DFT-PBEsol predicts that orthorhombic CaB4O7 [Cmcm] has a static εr of 8.2.
DFT-r2SCAN gives monoclinic Pb2UTeO8 [P21/c] a static εr of 21.6.
DFT-r2SCAN gives orthorhombic CaScO(BO3) [Pnma] a static εr of 13.1.
DFT-r2SCAN gives Ba2SrH3O3Br3 [R3] (+1% uniaxial strain along [11-20]) a static εr of 8.8.
r²SCAN and r²SCAN+rVV10 predicts that tetragonal ZnIn2Te4 [P-42m] has a static εr of 11.9.
HSEsol gives ZnWO4 [P2/c] a static εr of 17.2. Experimentally, it has a static permittivity of 15 (microwave permittivity).
r²SCAN and r²SCAN+rVV10 predicts that Ba2MgS3 [Pnma] has a static εr of 10.9.
r²SCAN+rVV10 predicts that tetragonal NaAlTe2 [I4/mcm] has a static εr of 14.4.
DFT-PBEsol predicts that tetragonal K2O [P42/mnm] (remark: doubtful) has a static εr of 11.1. In experiments on K2O (Fm-3m), the static permittivity is 16 (at 450 MHz).
r²SCAN+D4, with HSE06's ε∞ predicts that trigonal FeBr2 [P-3m1] has a static εr of 19.6.
DFT-r2SCAN predicts that Mg2CoH5 [P4/nmm] has a static εr of 17.7.
r²SCAN and HSE06 gives tetragonal KNaEuTaO5 [P4/nmm] a static εr of 12.2.
r²SCAN and r²SCAN+rVV10 gives tetragonal Cs2PdH4 [P42/mnm] a static εr of 5.6.
DFT-PBEsol gives CdMg3O4 [R-3m] a static εr of 13.3.
r²SCAN+U and HSE06 predicts that orthorhombic Ba2Sm2Fe4O11 [Cmmm] has a static εr of 32.5.
DFT-r2SCAN predicts that CdBeO2 [I-42d] has a static εr of 11.5.